Simulation summary

NH6AsO4 (I-42d) | r2SCAN meta-GGA | no: 1.599 | refractive index for light polarized along the c axis: 1.511 [experimental value: refractive index = 1.58 (in the basal plane, approximate), refractive index = 1.522 (at 589.3 nm, along c)]
Hf7ZrO16 (P1, no. 1), n-type carriers | HSE06 + spin-orbit coupling | S (300 K, doping 1e+18 cm⁻³): -658 μV/K | S (300 K, doping 1e+19 cm⁻³): -460 μV/K | S (300 K, doping 1e+20 cm⁻³): -270 μV/K | S (300 K, doping 1e+21 cm⁻³): -106 μV/K
RbKSc2S4 (P-6m2, no. 187) | r2SCAN meta-GGA | effective mass of holes in the a–b plane: 0.57 m_e
Cs2NbI2Cl4 (I4/mmm) | r2SCAN+rVV10 | effective density of states in the valence band at 300 K: 2.3e+19 cm⁻³ | energy offset ΔE to the next same-spin valence band: 1.92 eV | absolute energy difference between the majority- and minority-spin VBMs: 1.51 eV
AlB2-type yttrium disilicide, under uniaxial strain of +1.2% in the [1-100] direction | DFT (PBEsol) | lowest zone-center optical phonon frequency (negative if imaginary): 136.4 cm⁻¹
NbCrC2 (P4/mmm) | BEEF-vdW | magnetic moment per atom: 0.54 μB per atom
ScNiPd (C2/m, no. 12) | r2SCAN meta-GGA | free-carrier plasma energy without interband screening: 4.08 eV | lowest principal unscreened plasma frequency: 3.35 eV | ħω of the lowest plasmon: 11.23 eV | −ε1/ε2 at 633 nm: 0.04 | solar energy absorption of an opaque layer: 43 % | light transmittance τv of a 10 nm layer: 22 %
sodium zinc orthosilicate (Na2ZnSiO4) (Pc, no. 7) | r2SCAN+rVV10 | computed band gap Eg: 3.84 eV
LiGa(CO3)2 (R-3, no. 148) | the study of doping limits (r2SCAN+rVV10, against HSE06's band edges) | upper limit of the Fermi level under n-type doping, measured down from the CBM: 1.58 eV | p-type doping limit above the VBM: 1.51 eV
Ni7Si8 (P2/m, no. 10) | r2SCAN meta-GGA | ωp: 4.25 eV | rms Fermi velocity ⟨v_F²⟩^(1/2): 5.27 ×10⁵ m/s | ρ·λ: 15.3 ×10⁻¹⁶ Ω m² | lowest Drude plasma frequency: 2.35 eV | maximum plasma frequency: 5.79 eV | figure of merit ρλ along the optimal transport axis: 8.83 ×10⁻¹⁶ Ω m²
CrAsS2 (C2/m, no. 12) | PBEsol+DMFT | largest lasting magnetic moment of any d shell in the paramagnetic regime: 3.015 μ_B | largest instantaneous d-shell moment m_inst: 3.258 μ_B
glassy silicon-boron-nitrogen-hydrogen (23 at.% Si, 42 at.% B, 12 at.% N and 23 at.% H, density 1.703 g/cm³) | r2SCAN+rVV10 (remark: a learned potential made the glass; this method failed its lab check; its conductivities tend to be low) | Allen–Feldman thermal conductivity κAF at T = 600 K: 0.619 W m-1 K-1
Ruddlesden-Popper Sr2SnO4 (I4/mmm), -3% uniaxial strain along [110], other dimensions held | optB86b-vdW | computed minimum direct band gap: 3.545 eV [experimental value: unstrained Sr2SnO4 (Cmce): optical gap = 4.6 eV (roughly, at an unstated temperature, by optical absorption)]
AgSnAs (C2, no. 5), in the unit cell of AuSnAs | r2SCAN meta-GGA | mean NN distance: 2.540 Å | mean distance d_avg of the 4 nearest atoms from the Ag site: 2.609 Å
Rb2ZnSi2O6 (C2221, no. 20) | r2SCAN meta-GGA | convex hull distance ΔE_hull: 0.0 meV per atom | crystal binding energy relative to isolated atoms: 5.24 eV/atom | density ρ: 3.89 g/cm³
BaSrAuN (Cmcm, no. 63) | r2SCAN+rVV10 | C11: 78.3 GPa | C12: 29.5 GPa | C13: 31.2 GPa | C22: 81.9 GPa | C23: 34.2 GPa | C33: 93.6 GPa
ZrSeS2 (P21/m, no. 11) | r2SCAN+rVV10 | V/N: 21.7 Å^3/atom
CaF2 (Fm-3m), F vacancy, in the growth that favours it most | r2SCAN with HSE06 band edges | midgap formation energy: -2.04 eV
Re (0001)–LaGaO3 (120) interface | r2SCAN+rVV10 (remark: the interface didn't stay intact; this method failed a lab check: a work of adhesion's change between two substrates) | work of interfacial separation per unit area: 1.74 J m-2 | effective work of adhesion min(W_sep, 2γ_metal): 1.74 J m-2 | equilibrium contact angle: 117 degrees
NaSr2OsO6 (P21/c, no. 14) | r2SCAN meta-GGA | Na-site Vzz: 0.58 ×10²¹ V/m² | EFG asymmetry parameter η at the Na site: 0.45 | magnitude of e²qQ/h at the Na site: 1.46 MHz | Na NQR frequency ν_NQR (highest line): 0.755 MHz | Sr-site Vzz: -3.81 ×10²¹ V/m² | EFG asymmetry parameter η at the Sr site: 0.43
Ga4PAs3 (P3m1) | r2SCAN meta-GGA | unit-cell parameter a: 3.955 Å | unit-cell parameter c: 13.05 Å | density ρ: 5.021 g/cm³ | mean NN distance: 2.416 Å
strontium peroxide (SrO2) (Immm, no. 71), (301) face | r2SCAN meta-GGA | E_surf: 0.52 J m-2
MgCr7(SO4)12 (P1) | r2SCAN+U | Fermi-level DOS projected onto Cr 3d orbitals (per eV per Cr atom): 0.88 | Fermi-level DOS projected onto S 3p orbitals (per eV per S atom): 0.004 | Fermi-level DOS projected onto O 2p orbitals (per eV per O atom): 0.17
CoNi2Ir (I-4m2, no. 119) | r2SCAN meta-GGA (remark: metallic, and in good metals electrons carry most of the heat) | bulk/shear modulus ratio: 2.20 | vl: 5.44 km/s | shear wave velocity: 2.89 km/s | Debye-averaged speed of sound: 3.23 km/s | Debye temp.: 423 K | lower limit of lattice thermal conductivity: 1.2 W m-1 K-1